evGW0 predicts that Be2GeSiN4 (space group I-42m) has a computed band gap of 5.37 eV.

r2SCAN meta-GGA predicts that a (001)-oriented orthorhombic Ru$_{5}$Sc$_{6}$Ge surface (space group Immm, no. 71) (20.2 Å slab) has a computed band gap of 0.00 eV.

r2SCAN meta-GGA gives RhSn (space group P213) (at 1.5 GPa) a computed band gap of 0.00 eV.

BLYP predicts that cubic ordered CdTe$_{0.75}$Se$_{0.25}$ (space group P-43m, no. 215) ((001) biaxial strain, ε = -1.6%) has a computed band gap of 0.47 eV.

HSE06 hybrid DFT predicts that CdZnSeTe (space group Pmm2) (+1% biaxial strain in the (001) plane) has a computed band gap of 1.47 eV.

rev-vdW-DF2 predicts that hexagonal ZrS$_{2}$ (space group P6$_{3}$mc, no. 186) ((0001) biaxial strain, ε = -3%) has a computed band gap of 0.66 eV. In experiments on unstrained ZrS2 (1T, P-3m1), the band gap is 1.7 eV.

HSE06 hybrid DFT gives tetragonal CoK$_{5}$O$_{2}$S (space group P4/mmm, no. 123) a computed band gap of 2.36 eV.

HSE06 hybrid DFT predicts that hexagonal PtGdAs (space group P6$_{3}$/mmc, no. 194) has a computed band gap of 0.00 eV.

HSE06 hybrid DFT predicts that monoclinic PuNaO$_{4}$ (space group P2$_{1}$/c, no. 14) has a computed band gap of 3.13 eV.

r2SCAN meta-GGA predicts that tetragonal PtPd$_{2}$MgB (space group P4/mmm, no. 123) has a computed band gap of 0.00 eV.

r2SCAN meta-GGA gives a (001)-oriented orthorhombic MoNb$_{2}$Ge$_{6}$ surface (space group C222, no. 21) (6.7 Å slab) a computed band gap of 0.00 eV.

GGA-PBEsol predicts that monoclinic Ca$_{2}$SrRa$_{3}$Se$_{3}$Te$_{3}$ (space group Cm, no. 8) has a computed band gap of 1.57 eV.